RbNaSrCl4 [#11]; r2SCAN+rVV10; formation energy -2.4 eV per atom
CaAgSn3 [#8]; DFT (r2SCAN); formation energy -0.2 eV per atom
CaNb3S6 [#182]; DFT (r2SCAN); formation energy -1.6 eV per atom
Ba2SrIrSe6 [Fm-3m]; DFT-PBEsol; formation energy -1.0 eV per atom
Li3LuAs2 [P-3m1]; DFT (r2SCAN); formation energy -1.1 eV per atom
Pb2CdSeTe2 [#139]; LAK (remark: doubtful: it includes the strain energy of another functional's geometry); formation energy -0.5 eV per atom
ZrCo4Au [#216]; DFT (r2SCAN); formation energy -0.2 eV per atom
SrScIn2 [#123]; DFT (r2SCAN); formation energy -0.4 eV per atom
TiNb2Si2 [P4/mbm]; DFT-PBEsol; formation energy -0.8 eV per atom
La3Ga4Sn2 [#12]; PET-OMat-S (machine-learned potential); formation energy -0.7 eV per atom
Pt3Rh3Mg4In2 [#51], 2/2 SL; PET-OMat-S (machine-learned potential); formation energy -0.6 eV per atom
Pt2AgGa [#123]; LAK (remark: doubtful: it includes the strain energy of another functional's geometry); formation energy -0.4 eV per atom
Y2PdZn4Ga3 [#115]; DFT (r2SCAN); formation energy -0.5 eV per atom
Rh2PtIn [#139]; DFT (r2SCAN); formation energy -0.3 eV per atom
BaCaAg4Si4 [Cmmm]; DFT-PBEsol; formation energy -0.3 eV per atom
CsAuTe [Cmcm]; PET-OMAD-S (machine-learned potential); formation energy -0.6 eV per atom
Li2TlAlSe2S2 [C2]; DFT-PBEsol; formation energy -0.9 eV per atom
CsKTiSe3 [#12]; r2SCAN+rVV10; formation energy -1.5 eV per atom
MgNiIn4 [#140]; r2SCAN+rVV10; formation energy -0.1 eV per atom
CsMnAcBr6 [#163]; r2SCAN+U+rVV10; formation energy -1.9 eV per atom
RhCu8 [I4/mmm]; DFT (LDA) (remark: doubtful: it includes the strain energy of another functional's geometry); formation energy 0.0 eV per atom
B3Al4As6Sb [#44]; hybrid DFT (HSE06) (remark: doubtful: it includes the strain energy of another functional's geometry); formation energy -0.1 eV per atom
Zr6Ti4AgPd [#139]; optB86b-vdW (remark: doubtful: it includes the strain energy of another functional's geometry); formation energy -0.1 eV per atom
Cu6InAl [#25]; DFT (r2SCAN); formation energy -0.1 eV per atom
Ho2SiO4Se [#57]; DFT (r2SCAN); formation energy -3.3 eV per atom
ilmenite-type MgGeO3 [R-3]; PBE0; formation energy -2.2 eV per atom; vs expt.: MgGeO3 (phase not stated): formation enthalpy -1208.3 kJ/mol (298 K)
FePtGaO6 [P-31c]; r2SCAN+U; formation energy -1.2 eV per atom
BaPd2In [#194]; DFT (r2SCAN); formation energy -0.7 eV per atom
NbPt3S3Se5 [#156]; MS0 (remark: doubtful: it includes the strain energy of another functional's geometry); formation energy -0.4 eV per atom
Mo4AlSnC2 [P-6m2]; SCAN+rVV10 (remark: doubtful: it includes the strain energy of another functional's geometry); formation energy 0.0 eV per atom
Hg3S2Te [Cc], P1 order; PET-OMat-S (machine-learned potential); formation energy -0.1 eV per atom
A15 triniobium aluminide; DFT (LDA); formation energy -0.2 eV per atom; vs expt.: formation enthalpy -77 kJ/mol (powder, 298 K, Knudsen effusion vapour pressure)